Calculated properties

## isoferroplatinum (FePt3)
r2SCAN results
magnetization M: 0.00 μ_B/atom
experiment: Fe0.25Pt0.75 (alloy, Fm-3m): saturation moment per atom 0.94 μB (4.2 K, magnetization)

## LaSi [Cmcm]
r2SCAN results
remark: the magnetic order is undecided
magnetization M: 0.07 μ_B/atom

## TmTa4B10 [Cmmm]
r2SCAN results
remark: 4f moments left out
magnetization M: 0.00 μ_B/atom

## Na3Tl3RuO8 [C2/m]
r2SCAN results
magnetization M: 0.13 μ_B/atom

## Cs2TlSb3As4 [P212121]
r2SCAN+rVV10 results
magnetization M: 0.00 μ_B/atom

## CrAu2 [I4/mmm], under uniaxial strain of +2.4% in the [001] direction, other dimensions fixed
r2SCAN+rVV10 results
magnetization M: 0.00 μ_B/atom

## La7GaNb24O72 [P1]
PBEsol results
magnetization M: 0.00 μ_B/atom

## PbGd2Br2 [P-3m1]
r2SCAN+rVV10 results
magnetization M: 0.00 μ_B/atom